Computed values

At the HSE06 level, K$_{2}$LiYI$_{6}$ (potassium lithium yttrium iodide) (Fm-3m, #225) shows a mean atomic volume of 42 A^3/atom.
At the r2SCAN level, MnPd$_{4}$In intermetallic (C2/m, #12) shows a mean atomic volume of 16 A^3/atom.
At the r2SCAN level, KYO$_{2}$ (potassium yttrium oxide) (R-3m, #166) shows a mean atomic volume of 16 A^3/atom.
According to r2SCAN+rVV10, EuHAt (P4/nmm, #129) has a mean atomic volume of 26 A^3/atom.
According to PBEsol, MnPtCu2 (P4/mmm) has a mean atomic volume of 13 A^3/atom.
At the r2SCAN level, SrReO$_{3}$ (strontium rhenium oxide) (Pnma, #62) shows a mean atomic volume of 12 A^3/atom.
At the r2SCAN+U level, CuMgCoO4 (Imma) shows a mean atomic volume of 10 A^3/atom.
At the GFN1-xTB (tight binding) level, Si5C2Ge3 (R3m) (at 4 GPa) shows a mean atomic volume of 17 A^3/atom.
Experiment gives YMnO3 (P63cm) a volume of 12.52 Å³/atom (200 K, diffraction). At the BLYP level, hexagonal YMnO$_{3}$ (P6$_{3}$cm, #185) shows a mean atomic volume of 13 A^3/atom.
At the PBEsol level, Ga5N3O3 (Pmm2) shows a mean atomic volume of 12 A^3/atom.
According to r2SCAN+rVV10, Pb$_{2}$BiInTeSe$_{3}$ (Pmmm, #47) has a mean atomic volume of 29 A^3/atom.
According to r2SCAN, Au2InSn2Si3 (P-3m1) has a mean atomic volume of 23 A^3/atom.